Calculated properties

formula	symmetry	case	method	volume [Å³/atom]	experimental value
Zn16PSe15	Cm	-	r²SCANh	23	-
Y6RuSe5	C2/m	-	DFT-HSE06	25	-
LiAl3GeSb2	Imm2	-	DFT-r2SCAN	24	-
Ca2SnSiO4Br2	P-1	-	r²SCAN+rVV10	20	-
Cr3NiPt12	P4/mmm	-	DFT-r2SCAN	15	-
MgSc2Ir	P4/mmm	-	DFT (LDA)	19	-
Pt2Mo-type VNi2	Immm	+1% uniaxial strain along [001]	DFT-PBEsol	11	unstrained VNi2 (Immm): volume = 11.57 Å³/atom (diffraction)
TiPtS3Se	P3m1	biaxially strained by -1.6% in the (0001) plane	DFT (LDA)	18	-
BiMg2O4	Fd-3m	-	DFT-r2SCAN	12	-
Na2SrPuBr8	P2/m	-	r²SCAN+U	35	-
YPd2Zn	P63/mmc	-	rMS-RPBEl	19	-
Yb6O6Se2S	P-31m	-	DFT-r2SCAN	16	-